Computed values

| Compound | Space group | System | Theory | Remark | Result | experimental value |
|---|---|---|---|---|---|---|
| HoCrO4F | C2/m | - | r2SCAN | 4f levels left out | energy above hull (E_hull) 0.0 meV per atom; density 4.85 g cm⁻³ | - |
| monoclinic Cs7Cu7O12(O2)2 | #12 | temperature: 300 | r²SCAN+U | - | largest principal value of the r2SCAN+U BTE lattice thermal conductivity tensor at room temperature 0.81 W m⁻¹ K⁻¹; directionally averaged isotopically pure lattice thermal conductivity κ_lat at room temperature from the Boltzmann transport equation with r²SCAN+U 0.68 W m⁻¹ K⁻¹; MFP above which phonons contribute half of κ_L at room temperature from the Boltzmann transport equation with r²SCAN+U 12.8 nm; lattice thermal conductivity along the a axis at room temperature from the Boltzmann transport equation with r2SCAN+U 0.74 W m⁻¹ K⁻¹; lattice contribution to the thermal conductivity along b at room temperature (Peierls–Boltzmann equation, r2SCAN with a Hubbard U correction) 0.70 W m⁻¹ K⁻¹ | - |
| chalcopyrite MgSiN2 | - | - | SOGGA | without LO-TO splitting | highest optical phonon frequency at Γ 870 cm-1 | MgSiN2 (wurtzite-derived orthorhombic, Pna21): highest zone-centre phonon 1026 cm⁻¹ (powder, Raman) |
| CdZn2SeTe2 | I-4m2 | - | PET-OMat-S (machine-learned potential) | - | stiffness matrix element C44 29.21 GPa; Voigt-Reuss-Hill Poisson ratio ν_VRH 0.286; v_L (polycrystal) 3.631 km/s; polycrystalline transverse sound velocity 1.988 km/s; θ_D^el 213.4 K | - |